α-quartz BeF2 (P3121): theory against experiment

Entropy at 300 K
- calculated, PBEsol: 54.33 J/(K mol BeF2)
- calculated, PET-OMAD-S (machine-learned potential): 54.66 J/(K mol BeF2)
- lab: 53.4 J/(mol K) (standard entropy, 298.15 K, evaluated compilation)

Heat capacity at 300 K
- calculated, PBEsol: 51.45 J/(K mol BeF2)
- calculated, PET-OMAD-S (machine-learned potential): 51.27 J/(K mol BeF2)
- lab: 51.81 J/(mol K) (heat capacity, 298.15 K, evaluated compilation)
- lab: 51.84 J/(mol K) (heat capacity, quartz type, 298 K)

Lattice constant a
- calculated, PBE: 4.843 Å
- calculated, PBEsol: 4.744 Å
- calculated, r2SCAN: 4.67 Å
- lab: 4.739 Å (trigonal, α-quartz type)
- lab: 4.75 Å (quartz type)
- lab: 4.733 Å (α-quartz type)

Lattice constant c
- calculated, r2SCAN: 5.137 Å
- calculated, PBE: 5.299 Å
- calculated, PBEsol: 5.196 Å
- lab: 5.179 Å (trigonal, α-quartz type)
- lab: 5.188 Å (quartz type)
- lab: 5.179 Å (α-quartz type)
- lab: 5.188 Å (single crystal, 100 K, single-crystal X-ray diffraction)

Volume
- calculated, r2SCAN: 10.83 Å³/atom
- calculated, HSE06: 11.57 Å³/atom
- calculated, MACE-MPA-0+D3(BJ) (machine-learned potential): 11.75 Å³/atom
- calculated, r2SCAN+U: 10.83 Å³/atom
- calculated, SevenNet-l3i5+D3(BJ) (machine-learned potential): 10.95 Å³/atom
- calculated, PET-OMAD-S (machine-learned potential): 11.35 Å³/atom
- calculated, LDA: 10.17 Å³/atom
- calculated, rev-vdW-DF2: 11.13 Å³/atom
- calculated, r2SCAN+rVV10: 10.45 Å³/atom
- calculated, AFQMC on the volume (with the RPA's size correction): 11.06 Å³/atom
- calculated, SevenNet-0 (machine-learned potential): 12.1 Å³/atom
- calculated, PBEsol: 11.48 Å³/atom
- calculated, PBE: 11.97 Å³/atom
- calculated, r2SCAN0: 10.79 Å³/atom
- lab: 11.21 Å³/atom (100 K, diffraction)

Formation energy
- calculated, PBEsol: -3.261 eV/atom
- calculated, r2SCAN+U: -3.517 eV/atom
- calculated, HSE06: -3.416 eV/atom
- calculated, r2SCAN0: -3.605 eV/atom
- calculated, r2SCAN+rVV10: -3.525 eV/atom
- calculated, the RPA on formation and cohesion (on r2SCAN's orbitals): -3.48 eV/atom
- calculated, r2SCAN: -3.503 eV/atom
- calculated, rev-vdW-DF2: -3.364 eV/atom
- calculated, PBE: -3.251 eV/atom
- calculated, SevenNet-0 (machine-learned potential): -3.245 eV/atom
- calculated, PET-MAD-S 1.6 (machine-learned potential): -3.525 eV/atom
- calculated, SevenNet-l3i5+D3(BJ) (machine-learned potential): -3.271 eV/atom
- calculated, SevenNet-l3i5 (machine-learned potential): -3.312 eV/atom
- lab: -1026.8 kJ/mol, or -3.5474 eV/atom (formation enthalpy, quartz type, 298 K)
- lab: -1027 kJ/mol, or -3.547 eV/atom (formation enthalpy, 298 K, Kubaschewski thermochemical tables)